Simulation summary

Q: What does r²SCAN give for RhPdCuSb (F-43m)?
A: The energy above the convex hull is 88 meV atom⁻¹, the cohesion energy is 4.25 eV per atom, the DOS at the Fermi level is 0.55 per eV per atom, the band-structure Sommerfeld coefficient γ_band is 5.20 mJ/(mol K²), the mass density is 10.83 g/cm3 and the heat of formation with spin-orbit effects included is -0.249 eV per atom.

Q: What does r2SCAN+rVV10 give for melt-quenched amorphous indium tungsten zinc oxide (W/(In+W+Zn) = 0.18, Zn/(In+W+Zn) = 0.08) (remark: a learned potential made the glass)?
A: The S_vib(300 K) is 2.69 k_B per atom and the energy of zero-point motion is 63.6 meV atom⁻¹.

Task: estimate the r²SCAN result for Mg3ZnGa (P1).
Answer: energy above the convex hull 101 meV atom⁻¹, cohesion energy 1.94 eV per atom, DOS at the Fermi level 0.34 per eV per atom, band-structure Sommerfeld coefficient γ_band 4.00 mJ/(mol K²) and mass density 3.57 g/cm3

Task: estimate the PBEsol+DMFT result for Co4CuAgAl2 (Cmmm) ((001)-plane biaxial strain: +4.5%).
Answer: Sommerfeld parameter γ 148.16 mJ/(mol K²)

Task: estimate the r²SCAN result for Mg5CuZn (P4/mmm).
Answer: energy above the convex hull 85 meV atom⁻¹, cohesion energy 1.99 eV per atom, DOS at the Fermi level 0.35 per eV per atom, band-structure Sommerfeld coefficient γ_band 5.74 mJ/(mol K²) and mass density 3.02 g/cm3

Task: estimate the PET-OMat, harmonic, on a structure that the potential relaxed and DFT didn't result for MoMnSb2 (P21/m).
Answer: upper edge divided by lower edge of the lowest-frequency gap in the phonon spectrum computed with a machine-learning force field (1 without a gap) 1, vibrational zero-point energy calculated with a machine learning force field 27.2 meV atom⁻¹ and harmonic lattice entropy at 298 K from ML force field phonons 145.2 J/(mol K)

Task: estimate the r²SCAN result for potassium hexafluorophosphate (KPF6) (R-3).
Answer: isochoric molar heat capacity at 50 K 45.6 J/(mol K), isochoric molar heat capacity at 100 K 73.6 J/(mol K), isochoric molar heat capacity at 200 K 116.0 J/(mol K), isochoric molar heat capacity at 298 K 145.6 J/(mol K), isochoric molar heat capacity at 600 K 181.6 J/(mol K) and isochoric molar heat capacity at 1000 K 192.8 J/(mol K)

Q: What does r2SCAN+rVV10 give for KSmTe2 (R-3m)?
A: The vibrational entropy at 50 K is 31.2 J/(mol K), the vibrational entropy at 100 K is 79.6 J/(mol K), the vibrational entropy at 200 K is 142.4 J/(mol K), the vibrational entropy at 298 K is 180.8 J/(mol K), the vibrational entropy at 600 K is 250.0 J/(mol K) and the vibrational entropy at 1000 K is 300.8 J/(mol K).

Q: What does r²SCAN give for AgAl3As2Se2 (P-4m2)?
A: The vibrational entropy at 50 K is 36.8 J/(mol K), the vibrational entropy at 100 K is 94.4 J/(mol K), the vibrational entropy at 200 K is 189.6 J/(mol K), the vibrational entropy at 298 K is 258.4 J/(mol K), the vibrational entropy at 600 K is 389.6 J/(mol K) and the vibrational entropy at 1000 K is 490.4 J/(mol K).

Q: What does r²SCAN give for CuMn4GaSe8 (F-43m)?
A: The energy above the convex hull is 20 meV atom⁻¹, the cohesion energy is 3.56 eV per atom, the DOS at the Fermi level is 0.37 per eV per atom, the band-structure Sommerfeld coefficient γ_band is 12.3 mJ/(mol K²) and the mass density is 5.47 g/cm3.

Q: What does PBEsol+DMFT give for 1T-PdSe2 (P-3m1)?
A: The Sommerfeld parameter γ is 3.027 mJ/(mol K²).

Q: What does a learned potential, harmonic, on a structure that the potential relaxed and DFT didn't give for AlCr12Rh7O48 (R3)?
A: The upper edge divided by lower edge of the lowest-frequency gap in the phonon spectrum computed with a machine-learning force field (1 without a gap) is 1.02, the vibrational zero-point energy calculated with a machine learning force field is 79.9 meV atom⁻¹ and the harmonic lattice entropy at 298 K from ML force field phonons is 1224 J/(mol K).

Task: estimate the r²SCAN result for BaCe2PdS5 (I4/mcm).
Answer: energy above the convex hull 92 meV atom⁻¹, cohesion energy 5.13 eV per atom, DOS at the Fermi level 0.14 per eV per atom, band-structure Sommerfeld coefficient γ_band 3.06 mJ/(mol K²) and mass density 5.51 g/cm3

Q: What does r²SCAN give for PdCu4Zn15 (P4/mmm)?
A: The energy above the convex hull is 41 meV atom⁻¹, the cohesion energy is 2.20 eV per atom, the DOS at the Fermi level is 0.20 per eV per atom, the band-structure Sommerfeld coefficient γ_band is 9.4 mJ/(mol K²) and the mass density is 8.41 g/cm3.

Task: estimate the PBEsol+DMFT result for VMnFeIn (F-43m).
Answer: Sommerfeld parameter γ 30.528 mJ/(mol K²)

In the lab, SiC (F-43m) shows a linear thermal expansion coefficient of 2.77 10⁻⁶/K (300 K, handbook value), a heat capacity of 26.6 J/(mol K) (3C, polycrystal, 298 K, CVD, commercial PureSiC grade) and a standard entropy of 16.61 J/(mol K) (β, cubic, 298 K). In the lab, SiC (phase not stated) shows a Grüneisen parameter of 0.76 (high-temperature value, thermal expansion).
Q: What does r²SCAN give for 3C-carborundum (SiC)?
A: The isotropically averaged linear thermal expansion coefficient (TEC) at 300 K is 2.341 ppm/K, the heat-capacity-weighted average of the mode Grüneisen parameters at 300 K is 0.747, the constant-pressure heat capacity (Cp) at 300 K is 26.62 J/(mol K) and the entropy S at T = 298.15 K is 16.070 J/(mol K).